DFT results

Compound  Space group  System  lab value  Functional  Static εr
rutile ZnF2  -  -  -  HSE06+D3  7.5
m-HfO2  -  -1.5% biaxial strain in the (001) plane  unstrained HfO2 (monoclinic, P21/c): static permittivity 18 (298 K, approximate)  DFT-PBEsol  16.9
monoclinic GaTlMg2Li2O6  C2  +1.5% biaxial strain in the (001) plane  -  DFT-r2SCAN  22.2
YNbO4  I41/amd  -  -  DFT-PBEsol  13.0
cubic Ga5Y3O12  Ia-3d  -  static permittivity 12.6 (garnet)  BLYP  15.1
gahnite (Al2ZnO4)  -  -0.75% uniaxial strain along [111]  unstrained Al2ZnO4 (spinel, Fd-3m): static permittivity 8.5 (ceramic, microwave frequency)  DFT-PBEsol  9.0
Y4AgBiS8  R3m  -  -  r2SCAN and r2SCAN+rVV10  13.4
Ruddlesden-Popper SrLa2Al2O7  I4/mmm  -  SrLa2Al2O7 (alloy, I4/mmm): static permittivity 18.8 (microwave dielectric measurement)  DFT-r2SCAN  22.0
wurtzite LiBr  -  -  LiBr (Fm-3m): static permittivity 13.2 (single crystal, 293 K, at 1 kHz)  DFT-r2SCAN  4.7
rhombohedral Ga4ZnP4S  R3m  +1.5% biaxial strain in the (11-20) plane  -  DFT-PBEsol  12.4
orthorhombic Lu2S3  Fddd  on the lattice of Y2S3  -  DFT-PBEsol  18.3
monoclinic HfNa2O3  C2/c  -  -  DFT-PBEsol  7.2